Simulation summary

We ran r2SCAN+D4 on Zn2(CN2)Cl2 in C2/m, no. 12 and found that its theoretical lowest direct bandgap is 3.75 eV.
When Tl3InCl4 in Pmm2, no. 25 is calculated with r2SCAN, of the electrons alone, the refractive index anisotropy (Δn) is 0.178 and the index of refraction is 2.259.
We ran DFT-LDA on Li (lithium metal) in Im-3m, no. 229 (I-43d before relaxation) and found that its volume is 18.5 Å3/atom. Experimentally, it has a volume of 21.05 Å³/atom (20 K, diffraction).
When chalcopyrite ZnSiAs2 in I-42d is calculated with a calculation of effective masses (r2SCAN on HSE06's structure, without spin-orbit coupling), the average hole effective mass (r2SCAN) is 0.35 m_e, the electron DOS mass is 0.56 m_e, the smallest principal value of the conduction-band effective mass tensor is 0.30 m_e, the largest principal value of the conduction-band effective mass tensor is 0.66 m_e, the CB to CB+1 separation ΔE at the CBM k-point is 0.16 eV and the hole DOS mass is 0.39 m_e.
When RuCuAl4 in I422, no. 97 is calculated with PET-OMAD-S (machine-learned potential), the softest optical mode frequency at q = 0 (negative if unstable) is 142.4 cm^-1.
We ran hybrid DFT (HSE06) on NaGeAs in R3m, no. 160 and found that its theoretical E_gap is 0.78 eV.
When Ni2Pt2GeSi3 in Pm (+0.8% uniaxial strain along [010]) is calculated with DFT (PBE), the E(ε) − E(0) is 0.333 meV/atom and the applied uniaxial stress (σ > 0 for tension) is 0.834 GPa.
We ran rigid-ion Morse (force field) on MgZnO2 in R-3m, no. 166 (under uniaxial strain of +1.6% in the [1-100] direction) and found that its E(ε) − E(0) is 1.945 meV/atom and its applied uniaxial stress (σ > 0 for tension) is 4.160 GPa.
When Os (osmium) in P63/mmc, no. 194 is calculated with DFT (PBE), the bulk modulus B_0 is 408 GPa. Experiment gives it a bulk modulus of 418 GPa (hcp).
When YAl2Si2 in P-3m1, no. 164 is calculated with DFT (PBEsol), the DOS within ~0.2 eV of E_F is 0.327 states/eV per atom.
We ran an independent-particle absorption spectrum (r2SCAN+rVV10, shifted to HSE06's gap) on AsSeI in P3m1, no. 156 and found that its maximum theoretical power conversion efficiency (PCE) of a solar absorber layer 100 nm thick is 26.1 %, its birefringence value (Δn) at λ = 589 nm is 1.262, its index of refraction at 589 nm is 4.87 and its theoretical optical absorption edge minus bandgap is 0.03 eV.
When CdAs2O6 (cadmium metaarsenate) in P-31m, no. 162 (at 1.5 GPa) is calculated with PET-OMat-S (machine-learned potential), the volume is 11.5 Å3/atom. As measured, CdAs2O6 (P-31m) at ambient pressure has a volume of 10.91 Å³/atom (293 K, diffraction).